Computed values

Calculations on monoclinic Mg7Al22O40 [Cm] with DFT-r2SCAN yield an average volume per atom of 9.4 Å³ per atom.
Calculations on hexagonal Ti4AuZnC2 [P-6m2] with DFT-r2SCAN yield a 11 component of the elastic stiffness tensor in Voigt notation of 287 GPa, a 12 component of the elastic stiffness tensor in Voigt notation of 99.7 GPa, a 13 component of the elastic stiffness tensor in Voigt notation of 75.7 GPa, a 33 component of the elastic stiffness tensor in Voigt notation of 269 GPa and a 44 component of the elastic stiffness tensor in Voigt notation of 60.2 GPa.
With r²SCAN+rVV10, we obtain for amorphous 89TiO2·4.7Nb2O5·6.3PbO (remark: a learned potential made the glass) a glass-limit thermal conductivity at room temperature from Cahill's formula of 1.1 W/mK, a Cahill minimum lattice thermal conductivity κ_min at high temperature of 1.3 W/mK, a longitudinal sound velocity v_l of 5.84 km s⁻¹ and a transverse speed of sound of 3.08 km s⁻¹.
Calculations on monoclinic Sr2ZnSbN [P2_1/m] (temperature: 300 K) with r²SCAN+rVV10 yield a phonon frequency below which 50% of the heat is carried for a grain size of 100 nm of 61 1/cm and a phonon frequency below which 90% of the heat is carried for a grain size of 100 nm of 112 1/cm.
Calculations on tetragonal CsHBr2 [I4/mcm] (strained +0.75% in shear between [110] and [001]) with DFT-r2SCAN yield an effective mass of electrons of 0.38 m₀.
Calculations on monoclinic Ca2MoWO8 [P2/c] (m/n superlattice, m = 2, n = 2) with DFT-HSE06 yield an average volume per atom of 13.2 Å³ per atom.
With r²SCAN+rVV10 with HSE06 band edges, we obtain for yttrium platinum antimonide (100)/magnesium germanium phosphide (110) a hole barrier from YPtSb into MgGeP2 of 1.06 eV and an electron barrier from MgGeP2 into YPtSb of -0.38 eV.
Calculations on rhombohedral NaY2Hf4C2N5 [R-3m] with DFT-r2SCAN yield an average volume per atom of 13.2 Å³ per atom.
Calculations on In4As3Se [I-42m] with r²SCAN+rVV10 yield an average volume per atom of 29.5 Å³ per atom.
Calculations on rhombohedral CaGeO3 [R-3] with DFT-HSE06 yield an average volume per atom of 11.6 Å³ per atom. In experiments on CaGeO3 (Pnma), the volume is 10.32 Å³/atom (diffraction).
With DFT-r2SCAN, we obtain for orthorhombic CeAuAl [Pnma] a nearest-neighbour bond length d(Au–Al) of 2.67 Å and a nearest-neighbour bond length d(Ce–Au) of 3.11 Å.
Calculations on triclinic Al5Si18C20PN4 [P1] with the study of doping limits (r²SCAN, against HSE06's band edges) yield a VBM-referenced Fermi energy at the hole-doping limit of 1.13 eV, a CBM energy minus n-type Fermi-level pinning energy of 0.89 eV and a minimum of the electron and hole doping limits of 0.89 eV.
Calculations on tetragonal CaAgAs [P4/nmm] with DFT-r2SCAN yield a convex hull distance ΔE_hull of 51 meV/atom, an E_coh of 3.46 eV atom⁻¹ and a density of 5.63 g/cc.
With DFT-PBEsol, we obtain for tetragonal CdIn2S4 [I-42m] (strained +1.5% in shear between [001] and [100]) a minimum optical phonon frequency ω_min at the Γ point (imaginary modes negative) of 66.88 1/cm.
With r²SCAN with HSE06's opening, we obtain for amorphous SiO2/largely crystalline HfO2 with an oxide layer of Ra (remark: a learned potential made the glass) a calculated slab band gap of 4.357 eV.
With HSE06 + spin-orbit coupling, we obtain for valence-band holes in monoclinic LaAlTe2 [Pm] a peak thermoelectric power factor per relaxation time at room temperature for a thermopower magnitude of 100 μV/K or more of 2.8 ×10¹⁰ W/(m K² s), a peak thermoelectric power factor per relaxation time at 600 K for a thermopower magnitude of 100 μV/K or more of 12 ×10¹⁰ W/(m K² s) and a peak thermoelectric power factor per relaxation time at 900 K for a thermopower magnitude of 100 μV/K or more of 33 ×10¹⁰ W/(m K² s).